We ran r2SCAN with HSE06 band edges on a N vacancy (Vac_N) in Zn2VN3 [Cmc21] (site 8b at 0.15 0.18 0.39, in equilibrium with the phases into which the crystal would decompose) and found that its formation energy E_f of the defect with charge +3 for a Fermi level at the top of the valence band is -0.63 eV, its formation energy E_f of the defect with charge +2 for a Fermi level at the top of the valence band is -0.49 eV, its formation energy E_f of the defect with charge +1 for a Fermi level at the top of the valence band is 0.31 eV and its formation energy E_f of the defect with charge 0 for a Fermi level at the top of the valence band is 2.05 eV.

When Mo2Fe3B2 [Cmmm] is calculated with r²SCAN, the saturation magnetization is 1.20 T and the spin polarisation P(E_F) is 7 %.

When ScMnFe2C [P4/mmm] is calculated with r²SCAN, the formation energy per atom is -0.04 eV atom⁻¹.

We ran r²SCAN on VW2Mo3 [Cmmm] and found that its stiffness matrix element C11 is 436 GPa, its stiffness matrix element C12 is 166 GPa, its stiffness matrix element C13 is 222 GPa, its stiffness matrix element C22 is 496 GPa, its stiffness matrix element C23 is 168 GPa and its stiffness matrix element C33 is 442 GPa.

Experimentally, Cd (P63/mmc) at ambient pressure has a volume of 21.59 Å³/atom (diffraction). When hcp cadmium metal (at 1.5 GPa) is calculated with PET-OMat-S (machine-learned potential) (remark: doubtful: it relaxed to a cell whose proportions differ from the given one's by over 8%), the volume per atom is 21.9 A^3/atom.

We ran r2SCAN+rVV10 on B9C2N9 [Cm] and found that its formation energy per atom is -1.23 eV atom⁻¹.

We ran HSE06 on Mn2CrNpO8 [Cmm2] and found that its magnitude of the largest Mn magnetic moment within atomic spheres is 3.35 μB, its magnitude of the largest Cr magnetic moment within atomic spheres is 2.34 μB and its magnitude of the largest Np magnetic moment within atomic spheres is 1.01 μB.

We ran a dielectric-dependent hybrid with spin–orbit coupling on a strontium stannate/K0.5Na0.5NbO3 heterostructure, strained to Ba0.5Pb0.5Hf0.25Ti0.75O3 (001) (remark: this method failed a lab check: barrier for electrons) and found that its E_c(K0.5Na0.5NbO3) - E_c(SrSnO3) is -0.791 eV.

We ran optB88-vdW on the (11-20) surface of Y3C [R-3m] (7.1 Å film) (remark: doubtful: it includes the strain energy of another functional's geometry) and found that its E_surf is 1.19 J/m^2.

When Te on Cd's site in CdZn2Te3 [Cc] is calculated with r2SCAN+rVV10 with HSE06 band edges, the transition level ε(1+/2+) measured from the VBM is 0.11 eV, the transition level ε(1+/2+) measured down from the CBM is 1.90 eV, the transition level ε(0/1+) measured from the VBM is 0.54 eV, the transition level ε(0/1+) measured down from the CBM is 1.47 eV, the transition level ε(1-/0) measured from the VBM is 1.35 eV and the transition level ε(1-/0) measured down from the CBM is 0.66 eV.

We ran r²SCAN on Sc4PtCu2Zn [R-3m] and found that its compression modulus is 103 GPa.

We ran r2SCAN+rVV10 on Na2MnGe2Se6 [I4/mcm] (at 300 K) and found that its lattice thermal conductivity along the a axis within a single 100 nm grain is 0.60 W/mK, its phonon thermal conductivity in the b direction inside one 100 nm grain is 0.60 W/mK and its phonon thermal conductivity in the c direction inside one 100 nm grain is 1.2 W/mK.

When Ni on Al's site in SrAl2GeO6 [C2/c] is calculated with r2SCAN with HSE06 band edges, the number of unpaired electrons per defect of charge +1 is 4, the number of unpaired electrons per defect of charge 0 is 3 and the number of unpaired electrons per defect of charge -1 is 2.

We ran r²SCAN on the (111) surface of MgGa5O8 [F-43m] and found that its E_surf is 0.32 J/m^2.

We ran r²SCAN on CaLa2S2F4 [I4/mmm] and found that its mean onsite force constant of the calcium atoms is 111 N/m, its mean onsite force constant of the lanthanum atoms is 155 N/m, its mean onsite force constant of the sulfur atoms is 107 N/m and its mean onsite force constant of the fluorine atoms is 76 N/m.

Measurements on Ba2In2Si3O10S (orthorhombic) find a band gap of 4.64 eV. When Ba2In2Si3O10S [Pca21] is calculated with HSE06, the computed electronic band gap is 4.45 eV.